Computed values

Ta2Ni2Rh (space group P4/mbm) was studied in r2SCAN, where its energy above hull equals 21 meV/atom, its cohesive energy equals 6.52 eV/atom, its states at Fermi level equals 0.34 per eV per atom, its unenhanced Sommerfeld coefficient equals 3.95 mJ/(mol K²), its density equals 13.8 g/cm³ and its formation energy with spin-orbit coupling equals -0.389 eV/atom. LaIrCuGa2 (space group P4/nmm) was studied in r2SCAN, where its energy above hull equals 13 meV/atom, its cohesive energy equals 4.78 eV/atom, its states at Fermi level equals 0.49 per eV per atom, its unenhanced Sommerfeld coefficient equals 5.75 mJ/(mol K²), its density equals 9.57 g/cm³ and its formation energy with spin-orbit coupling equals -0.649 eV/atom. LiNdGe (space group P-62m) was studied in r2SCAN, where its energy above hull equals 0.0 meV/atom, its states at Fermi level equals 0.03 per eV per atom, its unenhanced Sommerfeld coefficient equals 0.18 mJ/(mol K²) and its density equals 5.53 g/cm³. CeNi9In2 (space group P4/mbm) was studied in r2SCAN, where its energy above hull equals 19 meV/atom, its cohesive energy equals 4.43 eV/atom, its states at Fermi level equals 0.89 per eV per atom, its unenhanced Sommerfeld coefficient equals 25.2 mJ/(mol K²) and its density equals 9.22 g/cm³. As measured, CeNi9In2 (P4/mbm) has a Sommerfeld coefficient of 72 mJ/(mol K²) (from the heat capacity, on a polycrystal). V7Rh (space group I4/mmm) was studied in PBEsol+DMFT, where its electronic heat capacity coefficient γ equals 20.520 mJ/(mol K²). Within PBEsol+DMFT, MoNbSe2Te2 (space group P3m1) is found to have an electronic heat capacity coefficient γ of 11.256 mJ/(mol K²). CaPd6Bi (space group P4/mmm) was studied in r2SCAN, where its energy above hull equals 22 meV/atom, its cohesive energy equals 4.02 eV/atom, its states at Fermi level equals 0.39 per eV per atom, its unenhanced Sommerfeld coefficient equals 7.28 mJ/(mol K²), its density equals 10.76 g/cm³ and its formation energy with spin-orbit coupling equals -0.362 eV/atom. Within r2SCAN, α-Sr2GeN2 is found to have a vibrational entropy (50 K) of 12.0 J/(mol K), a vibrational entropy (100 K) of 42.5 J/(mol K), a vibrational entropy (200 K) of 97.0 J/(mol K), a vibrational entropy (298 K) of 137.0 J/(mol K), a vibrational entropy (600 K) of 217.5 J/(mol K) and a vibrational entropy (1000 K) of 279.5 J/(mol K). La2Mg3In4 (space group Cmce) was studied in r2SCAN, where its energy above hull equals 56 meV/atom, its cohesive energy equals 2.95 eV/atom, its states at Fermi level equals 0.53 per eV per atom, its unenhanced Sommerfeld coefficient equals 11.16 mJ/(mol K²) and its density equals 5.64 g/cm³. Within PBEsol+DMFT, NiTeBr (space group C2/m) is found to have an electronic heat capacity coefficient γ of 6.063 mJ/(mol K²). Within r2SCAN, NbWMo (space group P3m1) is found to have an energy above hull of 35 meV/atom, a cohesive energy of 6.75 eV/atom, a states at Fermi level of 0.45 per eV per atom, an unenhanced Sommerfeld coefficient of 3.18 mJ/(mol K²), a density of 12.59 g/cm³ and a formation energy with spin-orbit coupling of -0.064 eV/atom. Within r2SCAN, cadmium silicon diphosphide chalcopyrite (CdSiP2) is found to have a vibrational entropy (50 K) of 12.0 J/(mol K), a vibrational entropy (100 K) of 33.6 J/(mol K), a vibrational entropy (200 K) of 74.0 J/(mol K), a vibrational entropy (298 K) of 105.2 J/(mol K), a vibrational entropy (600 K) of 169.2 J/(mol K) and a vibrational entropy (1000 K) of 218.8 J/(mol K). As measured, CdSiP2 (I-42d) has a standard entropy of 122.2 J/(mol K). Within r2SCAN, Mg2Al (space group Cmcm) is found to have an energy above hull of 41 meV/atom, a cohesive energy of 2.31 eV/atom, a states at Fermi level of 0.43 per eV per atom, an unenhanced Sommerfeld coefficient of 3.06 mJ/(mol K²) and a density of 2.09 g/cm³. Sc10Ge3Bi3 (space group P-62m) was studied in r2SCAN, where its energy above hull equals 55 meV/atom, its cohesive energy equals 4.44 eV/atom, its states at Fermi level equals 0.76 per eV per atom, its unenhanced Sommerfeld coefficient equals 28.5 mJ/(mol K²), its density equals 6.05 g/cm³ and its formation energy with spin-orbit coupling equals -0.752 eV/atom. Ce4C2I2Br3 (space group C2/m) was studied in r²SCAN+rVV10, where its cohesive energy equals 5.12 eV/atom, its states at Fermi level equals 0.16 per eV per atom, its unenhanced Sommerfeld coefficient equals 4.1 mJ/(mol K²), its density equals 5.61 g/cm³ and its formation energy with spin-orbit coupling equals -1.465 eV/atom. Within r²SCAN+rVV10, amorphous Nb71Bi29 oxide (remark: a learned potential made the glass) is found to have a vibrational entropy at 300 K of 2.66 k_B per atom and a zero-point energy of 66.4 meV/atom.